GGA-PBEsol run on orthorhombic VB in Cmcm, at the lattice parameters of NiB finished: electrical resistivity at 300 K = 8.3 uOhm cm [observed: unstrained VB (CrB type, Cmcm): resistivity 35 μΩ cm]
GW (G0W0 from PBE) run on Si, at 6 GPa finished: computed electronic band gap = 0.96 eV [observed: Si (adamantine, Fd-3m) at ambient pressure: band gap 1.12 eV (300 K)]
r²SCAN run on double perovskite ReMnCa₂O₆ finished: theoretical density = 5.93 g/cm3, energy relative to the most stable decomposition products = 0 meV per atom, atomisation energy per atom = 5.71 eV/atom
r²SCAN run on Ti2MnFeCo4 in P4mm finished: theoretical density = 7.35 g/cm3, energy relative to the most stable decomposition products = 35 meV per atom, atomisation energy per atom = 4.84 eV/atom, density of states at the Fermi level = 0.32 per eV per atom
PBEsol+DMFT at 600 K with U = 7.5 eV run on monoclinic CrLi₂O₃ in C2/m, u: 7.5, double counting: following, kelvin: 600 finished: spectral weight on magnetic ions normalised to the total at the poorer edge of the DMFT energy gap, assigned 0 if there is no gap or a broad band sets it = 0.0 %
r2SCAN+D4 run on triclinic C₃HS₅Br in P1 finished: net magnetization = 0.00 μB per atom
GGA-PBE run on hexagonal Co₂P in P6̄2m finished: theoretical density = 7.68 g/cm3, energy relative to the most stable decomposition products = 77 meV per atom, atomisation energy per atom = 5.01 eV/atom, density of states at the Fermi level = 1.15 per eV per atom [observed: Co2P (Pnma): density 7.55 g/cm³ (X-ray)]
r2SCAN+U+rVV10 run on monoclinic CrMn₂Na₃O₆ in C2/m finished: largest atomic magnetic moment = 3.34 μB, magnetization = 0.00 T, FM stabilisation energy against the most favourable competing order = -37 meV per magnetic atom
HSE06 run on zinc-blende GaAs in F-43m finished: computed smallest direct gap = 1.410 eV [observed: band gap 1.42 eV (300 K)]
r²SCAN run on tetragonal CuHfSiAs in P4/nmm finished: computed electronic band gap = 0.00 eV
GGA-PBEsol run on orthorhombic ZnMg₂O₃ in Pmmm, at 1.5 GPa finished: static dielectric constant ε_0 = 13.3
r2SCAN+U run on orthorhombic IrNiO₄ in Cmmm finished: largest atomic magnetic moment = 1.60 μB, magnetization = 0.00 T, Fermi-level spin polarization magnitude = 0.0 %, FM stabilisation energy against the most favourable competing order = -11.2 meV per magnetic atom
DD-r2SCANH with spin-orbit coupling run on trigonal Al₂ScLuO₆ in P3̄m1 finished: offset of the lowest direct gap above the band gap computed with DD-r²SCANH = 0.28 eV
DD-r2SCANH with spin-orbit coupling run on BaYIO6 in P312 finished: computed electronic band gap = 5.87 eV
GGA-PBE run on Y2ScAl3N6 in Pmmm (remark: doubtful: the cell and its end members may not have kept one structure) finished: excess enthalpy over a mechanical mixture of Pmmm YSc₂N₃ and Pmmm YAl₂N₃ = 106.8 meV per atom
r2SCAN+rVV10 run on orthorhombic BiLaO₃ in Pnma finished: computed electronic band gap = 1.71 eV
r²SCAN run on orthorhombic EuRbBr₃ in Pnma finished: formation enthalpy = -2.20 eV/atom
r²SCAN run on orthorhombic NiCo₂GdB₂ in Cmmm finished: largest atomic magnetic moment = 7.05 μB, magnetization = 1.26 T, Fermi-level spin polarization magnitude = 19 %
r²SCAN run on La2MgSn2 in P4/mbm finished: theoretical density = 5.90 g/cm3, energy relative to the most stable decomposition products = -3 meV per atom, atomisation energy per atom = 4.02 eV/atom, density of states at the Fermi level = 0.43 per eV per atom
HSE06@PBE run on tetragonal NbYBa₂O₆ in P4/mmm, 67% unlike-species pairs, P4/mmm ordering finished: computed electronic band gap = 4.13 eV [observed: NbYBa2O6 (Fm-3m): band gap 3.8 eV (powder, diffuse reflectance)]
r²SCAN run on LiOs2Ir2 in P63/mmc finished: G-modulus = 131 GPa, Young's modulus = 329 GPa
LDA run on GaAl5P5As in Cm finished: computed electronic band gap = 1.40 eV
r²SCAN run on orthorhombic HfBaSeS₂ in Pnma finished: m_h* along the lightest direction = 0.60 mₑ, largest principal effective mass of holes = 2.27 mₑ, density of states effective mass of holes m_dh = 2.66 mₑ, vertical energy spacing from the valence band edge to the next band below = 0.12 eV, minimum splitting between the top two valence bands near the VBM = 0.00 eV, magnitude of the exchange splitting of the valence band edge = 0.00 eV
r²SCAN run on orthorhombic BaOHBr in Pnma finished: theoretical density = 4.43 g/cm3, energy relative to the most stable decomposition products = -47 meV per atom, atomisation energy per atom = 4.35 eV/atom